Calculated properties

At the PET-OMAD-S (machine-learned potential) level, trigonal ordered GaP0.5Sb0.5 (space group P3m1) shows a lowest optical phonon frequency at Γ (imaginary shown as negative) of 51.89 cm⁻¹, an αV/3 (300 K) of 6.426 ppm/K, a linear thermal expansion coefficient perpendicular to the c axis at 300 K of 10.77 ppm/K, a linear expansion coefficient α∥c at 300 K of -2.256 ppm/K, a Grüneisen parameter at 300 K of 0.734 and a Cp (300 K) of 46.34 J/(mol K).
According to PET-OMAD-S (machine-learned potential), LiCu2Ge (space group Fm-3m) has a lowest optical phonon frequency at Γ (imaginary shown as negative) of 115.8 cm⁻¹, an αV/3 (300 K) of 24.15 ppm/K, a Grüneisen parameter at 300 K of 2.317, a Cp (300 K) of 95.08 J/(mol K) and a S at 298.15 K of 131.92 J/(mol K).
According to DFT (PBEsol), cubic Be5Pt (space group F-43m) has a lowest optical phonon frequency at Γ (imaginary shown as negative) of 282.0 cm⁻¹, an αV/3 (300 K) of 9.698 ppm/K, a Grüneisen parameter at 300 K of 1.588, a Cp (300 K) of 102.48 J/(mol K) and a S at 298.15 K of 83.10 J/(mol K).
At the PET-OMAD-S (machine-learned potential) level, trigonal SrCd2As2 (space group P-3m1) shows a lowest optical phonon frequency at Γ (imaginary shown as negative) of 61.28 cm⁻¹, an αV/3 (300 K) of 14.62 ppm/K, a linear thermal expansion coefficient perpendicular to the c axis at 300 K of 12.37 ppm/K, a linear expansion coefficient α∥c at 300 K of 19.13 ppm/K, a Grüneisen parameter at 300 K of 1.389 and a Cp (300 K) of 123.25 J/(mol K).
At the DFT (PBEsol) level, half-Heusler TiPtSn shows a lowest optical phonon frequency at Γ (imaginary shown as negative) of 184.1 cm⁻¹, an αV/3 (300 K) of 7.222 ppm/K, a Grüneisen parameter at 300 K of 1.647, a Cp (300 K) of 71.07 J/(mol K) and a S at 298.15 K of 99.21 J/(mol K).
At the DFT (PBEsol) level, matlockite PbFCl shows a lowest optical phonon frequency at Γ (imaginary shown as negative) of 46.23 cm⁻¹, an αV/3 (300 K) of 27.86 ppm/K, a linear thermal expansion coefficient perpendicular to the c axis at 300 K of 30.02 ppm/K, a linear expansion coefficient α∥c at 300 K of 23.55 ppm/K, a Grüneisen parameter at 300 K of 2.424 and a Cp (300 K) of 75.78 J/(mol K).
At the DFT (PBEsol) level, HfSe2 (space group P21/c) shows a lowest optical phonon frequency at Γ (imaginary shown as negative) of 53.86 cm⁻¹, an αV/3 (300 K) of 7.423 ppm/K, a Grüneisen parameter at 300 K of 0.617, a Cp (300 K) of 72.00 J/(mol K) and a S at 298.15 K of 113.37 J/(mol K).
In the lab, PbTiO3 (P4mm) at ambient pressure shows a heat capacity of 104.4 J/(mol K) (298 K) and a standard entropy of 112 J/(mol K) (298 K). In the lab, PbTiO3 (perovskite, P4mm) at ambient pressure shows a linear thermal expansion coefficient of -6 10⁻⁶/K (ceramic). According to PET-OMAD-S (machine-learned potential), macedonite (PTO) (PbTiO3) (at a pressure of 10 GPa) has a lowest optical phonon frequency at Γ (imaginary shown as negative) of 39.88 cm⁻¹, an αV/3 (300 K) of 1.829 ppm/K, a Grüneisen parameter at 300 K of 0.336, a Cp (300 K) of 101.35 J/(mol K) and a S at 298.15 K of 124.50 J/(mol K).
In the lab, MgB2 (P6/mmm) shows a linear thermal expansion coefficient of 8.1 10⁻⁶/K, a linear thermal expansion coefficient of 5.4 10⁻⁶/K (in the basal plane, 250 K, neutron powder diffraction), a linear thermal expansion coefficient of 11.4 10⁻⁶/K (AlB2 type, along c, 298 K) and a heat capacity of 11.43 cal/(mol K) (293 K). According to DFT (PBEsol), AlB2-type magnesium diboride (MgB2) has a lowest optical phonon frequency at Γ (imaginary shown as negative) of 344.3 cm⁻¹, an αV/3 (300 K) of 8.354 ppm/K, a linear thermal expansion coefficient perpendicular to the c axis at 300 K of 5.682 ppm/K, a linear expansion coefficient α∥c at 300 K of 13.70 ppm/K, a Grüneisen parameter at 300 K of 1.299 and a Cp (300 K) of 49.47 J/(mol K).
At the PET-OMAD-S (machine-learned potential) level, rhombohedral CsBiSe2 (space group R-3m) shows a lowest optical phonon frequency at Γ (imaginary shown as negative) of 40.36 cm⁻¹, an αV/3 (300 K) of 24.31 ppm/K, a linear thermal expansion coefficient perpendicular to the c axis at 300 K of -13.26 ppm/K, a linear expansion coefficient α∥c at 300 K of 99.43 ppm/K, a Grüneisen parameter at 300 K of 1.884 and a Cp (300 K) of 102.16 J/(mol K).
According to PET-OMAD-S (machine-learned potential), cubic lithium antimonide (Li3Sb) has a lowest optical phonon frequency at Γ (imaginary shown as negative) of 175.2 cm⁻¹, an αV/3 (300 K) of 35.48 ppm/K, a Grüneisen parameter at 300 K of 1.629, a Cp (300 K) of 92.44 J/(mol K) and a S at 298.15 K of 110.24 J/(mol K).
At the PET-OMAD-S (machine-learned potential) level, rhombohedral ordered AlP0.5Sb0.5 (space group R3m) shows a lowest optical phonon frequency at Γ (imaginary shown as negative) of 70.81 cm⁻¹, an αV/3 (300 K) of 4.839 ppm/K, a Grüneisen parameter at 300 K of 0.616, a Cp (300 K) of 43.98 J/(mol K) and a S at 298.15 K of 55.08 J/(mol K).
As measured, Li2SiO3 (Cmc21) has a linear thermal expansion coefficient of 11 10⁻⁶/K (293 to 873 K), a heat capacity of 99.1 J/(mol K) (298 K) and a standard entropy of 79.8 J/(mol K) (298.15 K, evaluated compilation). According to PET-OMAD-S (machine-learned potential), Li2SiO3 (space group Cmc21) has a lowest optical phonon frequency at Γ (imaginary shown as negative) of 200.7 cm⁻¹, an αV/3 (300 K) of 12.57 ppm/K, a Grüneisen parameter at 300 K of 1.024, a Cp (300 K) of 101.10 J/(mol K) and a S at 298.15 K of 80.64 J/(mol K).
At the DFT (PBEsol) level, tetragonal HfTi2C3 (space group I4/mmm) shows a lowest optical phonon frequency at Γ (imaginary shown as negative) of 180.0 cm⁻¹, an αV/3 (300 K) of 5.727 ppm/K, a Grüneisen parameter at 300 K of 1.587, a Cp (300 K) of 108.84 J/(mol K) and a S at 298.15 K of 92.58 J/(mol K).
According to DFT (PBEsol), Cu3Au-type NbIr3 has a lowest optical phonon frequency at Γ (imaginary shown as negative) of 140.0 cm⁻¹, an αV/3 (300 K) of 5.949 ppm/K, a Grüneisen parameter at 300 K of 2.289, a Cp (300 K) of 97.08 J/(mol K) and a S at 298.15 K of 131.84 J/(mol K).
Measurements on NaPb (I41/acd) find a standard entropy of 23.6 cal/(mol K) (298 K). According to DFT (PBEsol), tetragonal NaPb (space group P4/mmm) has a lowest optical phonon frequency at Γ (imaginary shown as negative) of 107.1 cm⁻¹, an αV/3 (300 K) of 31.35 ppm/K, a Grüneisen parameter at 300 K of 1.712, a Cp (300 K) of 51.84 J/(mol K) and a S at 298.15 K of 99.54 J/(mol K).